We ran HSE06 on TiO2-B and found that its calculated smallest direct gap is 4.583 eV. Measurements on TiO2 (anatase, I41/amd) find a smallest direct gap of 3.5 eV.
We ran r²SCAN on HoMg2 (space group P63/mmc) and found that its elastic constant (C11) is 83.6 GPa, its elastic constant (C12) is 30.6 GPa, its elastic constant (C13) is 22.5 GPa, its elastic constant (C33) is 92.7 GPa and its elastic constant (C44) is 22.5 GPa.
We ran r²SCAN on RbNiO6I (space group P312) (at 4.5 GPa) and found that its calculated smallest direct gap is 1.743 eV.
When SrGa6 (space group P4/mmm) is calculated with PET-OMat-S (machine-learned potential), the volume is 21.7 Å³ per atom.
When Gd2Ta2O7Cl2 (space group C2/m, monoclinic) is calculated with r2SCAN shifted to the HSE06 gap, the onset of direct absorption at 1 per μm is 4.78 eV, the calculated onset above band gap is 0.15 eV, the onset of direct absorption at 10 per μm is 5.54 eV, the direct absorption at 589 nm is 0.00 per μm and the efficiency of an ideal solar cell 0.5 μm thick by direct absorption is 0.0 %.
When Ag_Mg in AgMgGaSe3 (space group Cm, monoclinic) (defect formation energy minimized over growth conditions) is calculated with r2SCAN+rVV10 with HSE06 band edges, the formation energy with Fermi level in mid gap is 0.06 eV.
We ran PBEsol+DMFT on La3Ni2S6 (space group I4/mmm, tetragonal) and found that its largest lasting moment of a d shell in the paramagnet is 0.482 μB, its largest instantaneous moment of a d shell is 1.058 μB and its mass enhancement of the quasiparticles is 2.529.
When LaYAl3 (space group Cmcm, orthorhombic) is calculated with r²SCAN, the permittivity at 633 nm (ε1) is 1.9 and the permittivity at 633 nm (ε2) is 14.
When Sr2NH (space group R3m, rhombohedral) is calculated with r²SCAN, the volume is 20.0 Å³ per atom.
When La on Hf's site next to Mg on Hf's site in HfO2 (space group Pca21) is calculated with PBE0, the transition level above valence band (0/-1) is 1.33 eV and the transition level above valence band (-1/-3) is 2.14 eV.
We ran r²SCAN on BaGd2PtO5 (space group P4/mbm, tetragonal) (300 K) and found that its lattice thermal conductivity is 3.0 W/(m K), its isotopically pure lattice thermal conductivity is 3.0 W/(m K), its lattice thermal conductivity in 100 nm grains is 2.5 W/(m K), its lattice thermal diffusivity is 1.2 mm²/s, its isochoric heat capacity is 2.43 MJ/(m³ K) and its heat capacity weighted anharmonic linewidth percent of frequency is 3.2.
When orthorhombic NiSi (001) on top of cubic C (100) is calculated with r2SCAN+rVV10 with HSE06 band edges (remark: this method failed a lab check: a barrier's change between two metals on one substrate), the electron barrier is 4.46 eV and the hole barrier is 0.844 eV.
We ran r2SCAN with HSE06 band edges on Zn on Ga's site in MgGa4O7 (space group C2/c) (site 8f at 0.12 0.44 0.71) and found that its unpaired electrons (charge +1) is 0.00, its unpaired electrons (charge 0) is 1 and its unpaired electrons (charge -1) is 0.00.
We ran r2SCAN+rVV10 with HSE06 band edges on I-42d AgInS2(103) on I-42d CuGaSe2(103), fit 3 (remark: not checked against measurements) and found that its valence offset (film less substrate) is -0.59 eV and its conduction offset (film less substrate) is -0.50 eV.
When p-type transport in gamma-Li2BeSiO4 is calculated with r2SCAN + spin-orbit coupling, the Seebeck coefficient at 600 K (doping 1e+18 per cm³) is 766 μV/K, the Seebeck coefficient at 600 K (doping 1e+19 per cm³) is 568 μV/K, the Seebeck coefficient at 600 K (doping 1e+20 per cm³) is 374 μV/K and the Seebeck coefficient at 600 K (doping 1e+21 per cm³) is 203 μV/K.
We ran r2SCAN+rVV10 and r2SCAN on Ba4TiP4 (space group P-43n, cubic) and found that its largest longitudinal e is 0.14 C/m², its largest longitudinal d is 4.3 pC/N, its largest shear d is 7.5 pC/N, its size of hydrostatic d is 0.0 pC/N, its largest longitudinal g is 26.9 mV m/N and its largest thickness coupling k2 is 0.2 %.
When SrAg2Si2 (space group I4/mmm, tetragonal) is calculated with PBEsol+D3 (remark: doubtful: it includes the strain energy of another functional's geometry), the formation energy is -0.39 eV per atom.
When SrMgAgZn (space group R3m, rhombohedral) is calculated with r²SCAN, the resistivity times mean free path along worst axis is 18.1 ×10⁻¹⁶ Ω m².
When MnCr(PO4)2 (space group P1) is calculated with r2SCAN+U, the mean electron effective mass is 3.20 electron masses.
We ran r²SCAN on Ca3Cu11 (space group Immm) and found that its reflectance (450 nm) is 55 %, its reflectance (550 nm) is 58 %, its reflectance (633 nm) is 68 % and its reflectance (650 nm) is 70 %.
We ran r²SCAN on Tl2Cu2SnBr6 (space group C2/m, monoclinic) and found that its r2SCAN gap without the coupling is 1.65 eV.
We ran GGA-PBEsol on LiCa2Si3 (space group P6/mmm, hexagonal) and found that its volume is 20.5 Å³ per atom. Measurements on LiCa2Si3 (Pnnm) find a volume of 21.59 Å³/atom (diffraction).
We ran r²SCAN on Zr3O3N2 (space group Cm) and found that its electron mass (along b) is 0.41 m_e, its electron mass (at 11° from the normal to the ab plane) is 1.9 m_e and its electron mass (at 11° from a) is 8.1 m_e.
We ran PET-OMat-S (machine-learned potential) on Zn_Cu in L12 AuCu3 (space group Pm-3m, cubic) (1 out of 24) and found that its substitution energy is -0.31 eV.